First-principles data

[r²SCANh] half-Heusler SnNiTi: bulk modulus = 143 GPa [experiment: bulk modulus 124.9 GPa]
[HSE06+SOC] AuScSi (P-6m2, no. 187): undoped conductivity over relaxation time (300 K) = 43 ×10¹⁸ per Ω m s, undoped conductivity over relaxation time (600 K) = 46 ×10¹⁸ per Ω m s, undoped conductivity over relaxation time (900 K) = 51 ×10¹⁸ per Ω m s
[GW (G0W0@r²SCAN)] BiSrSbO6 (P-31c, no. 163): computed least direct gap = 4.07 eV, quasiparticle weight at valence top = 0.74, quasiparticle weight at conduction bottom = 0.80, computed band gap with spin-orbit coupling = 3.95 eV, computed least direct gap with spin-orbit coupling = 4.09 eV
[r2SCAN] Zn2Rh7Ca3 (R-3m, no. 166): resistivity times mean free path along worst axis = 50.0 ×10⁻¹⁶ Ω m²
[r²SCAN+U] PuAg2K3Br9 (C2/m, no. 12): field gradient Vzz (Ag) = 1.80 ×10²¹ V/m², field gradient's asymmetry (Ag) = 0.56
[r2SCAN] Zn7Pt4Sr3 (C2/m, no. 12): unscreened plasma energy of free electrons = 3.77 eV, least unscreened plasma energy over polarisations = 3.19 eV, lowest plasmon = 11.91 eV, plasmonic quality −ε1/ε2 at 633 nm = 0.75, sunlight absorbed by an opaque piece = 34 %, daylight through a 10 nm film = 32 %
[r2SCAN] YB6 (Pm-3m, no. 221): shear modulus = 86 GPa, Young's modulus = 223 GPa [experiment: Young's modulus 383 GPa]
[r²SCAN+rVV10 shifted to the HSE06 gap] K4Y3UTe8 (R-3m): refractive index at long wavelengths = 2.44, electronic permittivity = 5.96, refractive index at 589 nm = 2.41, birefringence at long wavelengths = 0.205, birefringence at 589 nm = 0.065, onset of direct absorption at 1 per μm = 1.34 eV
[r2SCAN] ReBa2O5 (Pnma, no. 62): rms displacement along one axis at 0 K (Ba) = 0.038 Å, rms displacement along one axis at 0 K (Re) = 0.028 Å, rms displacement along one axis at 0 K (O) = 0.063 Å
[r2SCAN] Zn3AuCa4 (Pmm2, no. 25): resistivity times mean free path along worst axis = 24.7 ×10⁻¹⁶ Ω m²
[phonons alone in r²SCAN, at 300 K] Cu2Te3 (Pmma): mean free path of electrons at 300 K in r2SCAN = 3.2 nm
[r²SCAN+U] AlMnLaO4 (P3, no. 143) (remark: the magnetic order is undecided): net moment = 0.08 μB per atom
[r2SCAN] Ni14CoCr (Amm2, no. 38): net moment = 0.89 μB per atom
[HSE06] ScZnAg2F7 (Imm2, no. 44): computed band gap = 3.97 eV
[r2SCAN] CaLa2Mg5 (I4/mmm): interband ε2 (0.5 eV) = 99, interband ε2 (0.75 eV) = 50, interband ε2 (1 eV) = 33, interband ε2 (1.25 eV) = 27, interband ε2 (1.5 eV) = 23, interband ε2 (2 eV) = 19
[r²SCAN+U] MnCuAg2O4 (P2/m, no. 10): Neel temperature = 47 K, mean field temperature = 98 K, Curie Weiss temperature = 89 K, magnon bandwidth = 39 meV, fastest magnon speed = 1.3 km/s, slowest magnon speed = 1.0 km/s
[r²SCAN+rVV10] EuSHI (P63mc, no. 186): energy above hull = 31 meV/atom, cohesive energy = 3.68 eV/atom, density = 4.63 g/cm³, formation energy with spin-orbit coupling = -1.354 eV/atom
[r²SCAN shifted to the HSE06 gap] Cu2LiAsSe4 (I-42m, no. 121): refractive index at 589 nm (across c) = 2.38, refractive index at 589 nm (along c) = 2.17
[r2SCAN] InNb4B2P (P-6m2, no. 187): interband ε2 (0.5 eV) = 52, interband ε2 (0.75 eV) = 41, interband ε2 (1 eV) = 32, interband ε2 (1.25 eV) = 26, interband ε2 (1.5 eV) = 24, interband ε2 (2 eV) = 19
[r²SCAN+U] Mo2Er5O12 (C2, no. 5): distance to the next valence band of its spin = 0.82 eV
[r²SCAN+D3] Au2Ti (I4/mmm, no. 139): spin moment of Ti = 0.62 μB
[r²SCAN+rVV10 shifted to the HSE06 gap] C13H7F4N (Pc, no. 7): refractive index at long wavelengths = 1.88, electronic permittivity = 3.52, refractive index at 589 nm = 2.01, birefringence at long wavelengths = 0.161, birefringence at 589 nm = 0.257, Abbe number = 7.0
[r2SCAN] Pt3Fe8Mn (P2/m, no. 10), Pb at the Pt position (next to 11 Fe and 1 Mn), 1 in 6 (remark: not the ground state): density of states within about 0.4 eV of the Fermi level = 0.589 states/eV per atom, spin polarisation near the Fermi level = -55.35 %, net spin moment of the cell = 56.38 μB, largest spin moment on one atom = 3.893 μB
[r2SCAN] AuCuTa2 (P4mm, no. 99): colour CIELAB (L*) = 81, colour CIELAB (a*) = 1, colour CIELAB (b*) = 1, colour CIELAB (C*) = 2